K₂SbF₅ [Cmcm, No. 63], (001)-oriented surface, outermost layer 2 F, subsurface K₂SbF, from the bulk band edges by HSE06 => E_vac − E_VBM 7.35 eV
La2O2Se [P-3m1], at 300 K by r²SCAN => Λ_median of heat-carrying phonons 42 nm, median velocity of the phonons responsible for heat conduction 2.5 km s⁻¹, median lifetime of heat-carrying phonons 17 ps
CaIn₂S₄ [Cccm, No. 66], Pm replacing Ca, in the growth environment that most promotes this defect by r²SCAN with HSE06 band edges (remark: further charges may be stable) => formation energy at the VBM for charge state +1 -1.81 eV, formation energy at the VBM for charge state -1 3.97 eV
Gd3TaO7 [Cmcm] by r²SCAN => TCW -14 K
BiSbO₃ [R3̄, No. 148], Mössbauer signal from 121Sb nuclei by r²SCAN+rVV10 => Sb IS vs. InSb -5.00 mm/s, electric quadrupole interaction parameter eQV_zz for antimony 16.97 mm/s, EFG tensor eigenvalue Vzz for Sb -38.7 ×10²¹ V/m², η of the EFG at Sb 0.00
GdBrCl [Pm, No. 6] by r²SCAN+rVV10 => elastic shear modulus 12 GPa, Young's modulus E 31 GPa
SrZrO₃ [P2₁/m, No. 11] by PBEsol => E_form -3.25 eV atom⁻¹; vs observed: SrZrO3 (orthorhombic perovskite, Pnma): formation enthalpy -1768 kJ/mol (powder, 298.15 K, emf third-law analysis combined with binary oxide data)
La₄GeSeS₂ [P2/m, No. 10] by r²SCAN+rVV10 => lightness (L*) 59, CIELAB red-green coordinate a* 3, CIE 1976 b* coordinate 3, C* (CIELAB color) 4
BaSr₄Ca [C2/m, No. 12] by r²SCAN => elastic shear modulus 6.3 GPa, Young's modulus E 16.1 GPa, Poisson's ratio ν 0.27, ρ 2.59 g/cm³, bulk modulus of elasticity 11.9 GPa, universal anisotropy 5.8
CaTa₂O₄ [Pnnm, No. 58] by HSE06 => theoretical Eg (direct) 2.03 eV, bandgap calculated with spin–orbit coupling (SOC) 1.91 eV, ρ 8.89 g/cm³, signed distance to the hull of all other phases (positive above) 84 meV atom⁻¹
KMnVCl₆ [P312, No. 149] by r²SCAN+U+rVV10 => magnetization 0.34 T
YAuSe₂ [R3̄m, No. 166] by PBEsol => electron band mass 0.30 mₑ